Computed values

Compound & Space group & System & Theory & Remark & Result & expt. \\
\hline
ordered Mg₀.₅Zn₀.₅Se & R3m, No. 160 & - & PBEsol & - & K0 55 GPa & - \\
WNb & Pm3̄m, No. 221 & - & r2SCAN & - & volume 16.8 Å3/atom & - \\
hexagonal close-packed Ti & - & -3.6% biaxial strain in the (0001) plane, other dimensions held & GFN1-xTB (tight binding) & - & lowest zone-center optical phonon frequency (negative if imaginary) 152.4 cm⁻¹ & - \\
alpha-Ga₂O₃ & R3̄c, No. 167 & - & HSE06 & - & calculated Eg (direct) 4.95 eV & smallest direct gap 5.3 eV (α (corundum)) \\
BeMn₂Si₃ & P4mm, No. 99 & - & r2SCAN & - & D_calc 5.34 g/cc; energy of cohesion 4.32 eV atom⁻¹ & - \\
Zn₂AuLa₂Si & P6̄m2, No. 187 & - & r2SCAN & - & D_calc 7.47 g/cc; energy relative to competing phases 66 meV atom⁻¹; energy of cohesion 3.81 eV atom⁻¹; D(EF) 0.55 per eV per atom & - \\
ordered Sc₀.₅Al₀.₅N & P4/nmm, No. 129 & +1.6% biaxial strain in the (001) plane & r2SCAN & - & lattice strain Δd/d0 of the (001) planes -1.001 % & - \\
Ti₂ScNaO₆ & Pmc2₁, No. 26 & - & HSE06 & - & calculated Eg (direct) 4.23 eV; D_calc 4.17 g/cc & - \\
YZrCl2 & - & sheet, +1.2% biaxial strain in its plane & r2SCAN & without LO-TO splitting & highest phonon wavenumber at q = 0 (without LO–TO splitting) 296 cm⁻¹ & - \\
CaGaSiH & P3m1 & +3% biaxial strain in the (0001) plane, other dimensions held & MACE-MPA-0 (machine-learned potential) & without LO-TO splitting & highest phonon wavenumber at q = 0 (without LO–TO splitting) 1148 cm⁻¹ & - \\
TiSiC₂ & R3m, No. 160 & -1% biaxial strain in the (0001) plane & r2SCAN & - & static k value 18.1 & - \\
KTaO3 & Pm-3m & - & PBEsol & - & lattice parameter a 3.990 Å; D_calc 7.006 g/cc; mean NN distance 2.160 Å & a = 3.989 Å (cubic perovskite), density 7.022 g/cm³ (cubic perovskite, calculated from crystal structure) \\
Al₂Nb₃C & P4₁32, No. 213 & - & r2SCAN & - & volume 14.9 Å3/atom & - \\
KSbF₆ & P3̄1c, No. 163 & - & r2SCAN & - & D_calc 3.07 g/cc; energy relative to competing phases 16 meV atom⁻¹; energy of cohesion 3.84 eV atom⁻¹ & KSbF6 (cubic, Ia-3): density 3.457 g/cm³ \\
NiMn₂Sr₂Sb₄ & P4mm, No. 99 & - & r2SCAN & - & maximum atomic magnetic moment μ_max 4.12 μ_B; magnetic polarization J 0.00 T; spin polarization ratio at the Fermi energy (absolute value) 0.0 %; ferromagnetic stabilization energy relative to the lowest competing magnetic order -233.9 meV per magnetic atom & - \\
NiCo₃Sc₂ & R3̄m, No. 166 & - & r2SCAN & - & maximum atomic magnetic moment μ_max 1.56 μ_B; magnetic polarization J 0.45 T; spin polarization ratio at the Fermi energy (absolute value) 22 %; ferromagnetic stabilization energy relative to the lowest competing magnetic order 22 meV per magnetic atom & - \\
PtIrSi₂ & P4/mmm, No. 123 & - & PBEsol & - & lowest zone-center optical phonon frequency (negative if imaginary) 31.82 cm⁻¹ & - \\
B₂OS₂ & Cmcm, No. 63 & - & r2SCAN+rVV10 & - & ω_max(Γ) without LO-TO splitting 1426 cm⁻¹; dominant Raman peak position (120–400 cm⁻¹ window) 197 cm⁻¹; differential Raman cross-section per unit volume of the most intense peak between 120 and 400 cm⁻¹ 125.9 10⁻⁹ per cm and steradian; Raman efficiency summed over all non-longitudinal modes between 120 and 400 cm⁻¹ 269.4 10⁻⁹ per cm and steradian; fraction of the full spectrum's integrated Raman intensity due to the strongest line from 120 to 400 cm⁻¹ 12 % & - \\
Br–Ge₁Si₂–CH₃ slab at a strain of +1.5% and a sheet hole concentration of 17×10¹² cm⁻² & - & - & Quantum ESPRESSO (PBE, charged gate) & - & Stark contribution to the band-gap shift 101 meV; capacitive effective thickness 1.37 nm & - \\
hexagonal Li3P & P63/mmc & +1.5% biaxial strain in the (11-20) plane & GW (G0W0@PBE) & - & calculated minimum direct energy gap 2.895 eV & - \\
ZnNaSb & P4/nmm, No. 129 & -1% biaxial strain in the (001) plane & PBEsol & - & electronic density of states near the Fermi level (within about 0.2 eV) 0.092 states/eV per atom; Drude ħω_p (rms average over x, y and z) 1.604 eV; free-carrier plasma energy in the ab plane 1.931 eV; intraband plasma energy for polarisation parallel to the c axis 0.512 eV; bulk resistivity × MFP, directional mean 97.64 10⁻¹⁶ Ω m²; basal-plane ρλ 71.46 10⁻¹⁶ Ω m² & - \\
Ga₂HgSe₂ & P6̄m2, No. 187 & - & HSE06 & - & calculated Eg (direct) 2.00 eV & - \\
Ca2LaMn2O7 & I4mm & - & r2SCAN+U & - & volume 11.9 Å3/atom & - \\
Y₂PI₂ & P3̄m1, No. 164 & - & r2SCAN & - & room-temperature resistivity 36.8 μΩ-cm & - \\
Li₂C₂O₄ & C2/m, No. 12 & - & G0W0 with the Bethe-Salpeter equation (from r2SCAN) & estimated for the indirect exciton, with the direct one at 4.00 eV & calculated optical band gap (G0W0-BSE) 3.72 eV & - \\
CoZr₄P & P4/mcc, No. 124 & - & r2SCAN+rVV10 & the magnetic order is undecided & maximum atomic magnetic moment μ_max 0.26 μ_B; magnetic polarization J 0.01 T; spin polarization ratio at the Fermi energy (absolute value) 1 %; ferromagnetic stabilization energy relative to the lowest competing magnetic order 3 meV per magnetic atom & - \\
BiLuRa₂O₆ & Fm3̄m, No. 225 & - & r2SCAN & - & me* 0.32 m_0 & - \\
ZrBaN₂ & P4/nmm, No. 129 & - & PBE & - & volume 18.4 Å3/atom & - \\
DyOsB2 & Pnma & - & r2SCAN & - & K0 219 GPa & - \\
Th₂N₂Se & P3̄m1, No. 164 & - & r2SCAN & - & magnetic moment per atom 0.00 μ_B/atom & - \\
NaTl-type ZnLi & - & - & PET-OMAD-S (machine-learned potential) & - & volume 13.9 Å3/atom & volume 15.14 Å³/atom (diffraction) \\
CdC₆I₂ & P6₃mc, No. 186 & - & r2SCAN+rVV10 & - & volume 18.4 Å3/atom & - \\